According to r2SCAN+rVV10, PuP2O6F2 in C2/m has a formation energy of -2.88 eV/atom.
At the SevenNet-0 (machine-learned potential) level, AgLiF2 in Pmma, No. 51 (remark: doubtful: it relaxed to a cell whose proportions differ from the given one's by over 8%; without LO-TO splitting) shows a top zone-centre optical mode of 363 cm-1.
According to r2SCAN + SOC, C7H7ClCuN in P21/c, No. 14 has a valence-band spin-splitting energy of 0.00 meV, a VB spin-splitting coefficient α of 0.00 eV Å, a spin splitting Δ_CB of 0.00 meV and a CB spin-splitting coefficient α of 0.00 eV Å.
At the r2SCAN level, ZnPt2CoSc4 in R-3m, No. 166 shows an orbital-resolved DOS at E_F for Sc 3d (eV⁻¹ per Sc atom) of 0.38, an orbital-resolved DOS at E_F for Co 3d (eV⁻¹ per Co atom) of 0.16, an orbital-resolved DOS at E_F for Pt 5d (eV⁻¹ per Pt atom) of 0.16 and an orbital-resolved DOS at E_F for Zn 3d (eV⁻¹ per Zn atom) of 0.008.
At the r2SCAN+rVV10 level, C10H6N2O4 in C2/c, No. 15 shows an energy above the ground-state hull of 398 meV/atom, a cohesive energy of the solid of 5.27 eV/atom and a volumetric mass density of 1.67 g cm⁻³.
According to DD-r2SCANH, Al2BAs3 in Imm2 (+0.75% shear strain between [001] and [100]) has a computed smallest direct gap of 1.814 eV.
At the HSE06 level, a nitrogen-for-tellurium substitution in ordered Hg0.25Zn0.75Te in Pmn21, No. 31 (Wyckoff 4b, (x, y, z) = (0.24, 0.66, 0.36)) shows a trap level E_t − E_v (−1/0) of 0.05 eV and a trap depth E_c − E_t (−1/0) of 1.59 eV.
According to r2SCAN+rVV10 with HSE06 band edges, an arsenic vacancy in ordered In0.75Al0.25As in P-43m, No. 215 (in the growth environment that most promotes this defect) (remark: further charges may be stable) has a defect formation energy at the valence band maximum (q = +3) of 1.71 eV, a defect formation energy at the valence band maximum (q = +2) of 1.86 eV, a defect formation energy at the valence band maximum (q = +1) of 1.56 eV, a defect formation energy at the valence band maximum (q = 0) of 2.42 eV, a defect formation energy at the valence band maximum (q = -1) of 3.18 eV and a defect formation energy at the valence band maximum (q = -2) of 4.81 eV.
At the r2SCAN level, Pt2ScSi3 in C2/m, No. 12 shows a volume-normalised absorption cross-section of a small spherical particle in water over 400–700 nm of 12 μm²/μm³ and a volume-normalised absorption cross-section of a small spherical particle in water over 700–1350 nm of 4.5 μm²/μm³.
According to r2SCAN+U, double perovskite TiMnLa2O6 has a m*_DOS (electrons) of 5.2 m0, an effective density of states for electrons at T = 300 K of 2.9e+20 cm⁻³, an energy offset of the next same-spin conduction band of 0.00 eV, an effective mass (holes) of 11 m0, a DOS effective mass m*_DOS (holes) of 10 m0 and an effective density of states in the valence band at 300 K of 7.9e+20 cm⁻³.
At the HSE06 level, GaPtCoTi in I-4m2, No. 119 (at 2 GPa) shows a softest optical mode frequency at q = 0 (negative if unstable) of 145.7 cm-1.
According to r2SCAN+U+rVV10, NiAg2Rb3Cl9 in P-3m1, No. 164 has a largest local spin moment inside an integration sphere of 1.57 Bohr magnetons.
According to r2SCAN, HfY2N3 in P-3m1, No. 164 has a (1/ρ)(dρ/dT) at 300 K of 0.47 % per K, a volume resistivity at 77 K of 1.1 uOhm cm, a 8 nm wire resistivity at 300 K along the best of three axes of 33 uOhm cm, a current-weighted MFP at 300 K of 11 nm, a Drude relaxation time at 300 K of 12 fs and a κ_el at 300 K from the Wiedemann–Franz relation of 47 W/(m·K).
At the r2SCAN level, TiSn7O16 in Immm shows a mean energy of the longitudinal polar phonons of 73 meV.
At the r2SCAN level, TiRuSi in Pnma (remark: may be too low, without LO-TO splitting) shows a largest phonon frequency in the Brillouin zone of 445 cm-1.
According to r2SCAN+U, TiCrLaCaO6 in Pc, No. 7 has a formation energy of -3.33 eV/atom.
According to r2SCAN+rVV10 with HSE06 band edges, a nitrogen-for-arsenic substitution in LaAs2 in P21/c, No. 14 (at (0.46, 0.15, 0.67), Wyckoff 4e, for the growth condition that minimizes the defect's E_f) has a defect formation energy at the valence band maximum (q = 0) of 2.54 eV and a defect formation energy at the valence band maximum (q = -2) of 3.37 eV.
At the r2SCAN+rVV10 level, Sn3GeBr8 in R-3m shows an average Bader charge of Sn of 1.18 e, an average Bader charge of Ge of 1.01 e and an average Bader charge of Br of -0.57 e.
According to PET-OMAD-S+D3(BJ) (machine-learned potential), HgCaAsCl in R-3m, No. 166 has a softest optical mode frequency at q = 0 (negative if unstable) of 33.12 cm-1.
At the r2SCAN+rVV10 level, TlIn3Al4Se8 in P-1 shows a G of 24 GPa and a Young's modulus of 58 GPa.
According to r2SCAN+rVV10, LaBa2S3 in C2/m, No. 12 has an avg. Bader vol. (Ba) of 27.5 Å³, an avg. Bader vol. (La) of 22.9 Å³ and an avg. Bader vol. (S) of 33.2 Å³.
At the r2SCAN level, the IrTiSi (2 1 0) surface in Pnma, No. 62 (outermost layer Si, subsurface Ti) shows a surface energy γ of 2.23 J/m².
At the r2SCAN+rVV10 level, a neutral arsenic vacancy in MgCaSrAs2 in Cmc21, No. 36 (under As-rich growth conditions, 4a site at x = 0, y = 0.17, z = 0.55) shows a defect formation enthalpy ΔH_f of 4.19 eV.
According to PBEsol, LaCsTe2 in R3m, No. 160 (ε_[11-20] = -2.4%, uniaxial) has a volume of 41.3 Å^3/atom.
According to r2SCANh, orthorhombic CrAs has a volume of 16.9 Å^3/atom. Experiment gives it a volume of 15.57 Å³/atom (diffraction).
According to r2SCAN+rVV10, a film of Ni3Se2 (10-11) on cubic TaN (100) has a work of interfacial separation of 1.45 J/m², a closest atomic contact across the interface of 2.08 angstrom and a junction contact potential of 1.50 eV.
At the HSEsol level, the CdSr2TeO6 (0 1 0) surface in C2/m, No. 12 (5.7 Å slab) shows a surface ionization potential (IP) of 6.78 eV.
According to r2SCAN+rVV10, a film of Cu (110) on MgNb2O6 (010) (remark: this method failed a lab check: work of separation) has a work of interfacial separation of 1.11 J/m².
According to r2SCAN, ordered Mg0.5Zn0.5O in I-42d, No. 122 (at 300 kelvin) has an a-axis lattice thermal conductivity of a single 100 nm grain of 13 W/(m·K), an intragranular κ_lat along the b axis (grain size 100 nm) of 13 W/(m·K) and an intragrain lattice thermal conductivity along c for a grain size of 100 nm of 14 W/(m·K).
At the B1WC level, InB3N4 in Amm2 (+0.75% biaxial strain in the (010) plane) shows a computed electronic band gap of 1.94 eV.
At the r2SCAN level, Zr3ScN in Pm-3m, No. 221 shows an average Bader charge of Sc of 1.17 e, an average Bader charge of Zr of 0.34 e and an average Bader charge of N of -2.19 e.
At the r2SCAN level, SnBa2F8 in C2/m, No. 12 shows an occupation n_2p per F atom of 5.7 and a fluorine 2p band centre (filled states only, valence band top at zero) of -1.85 eV.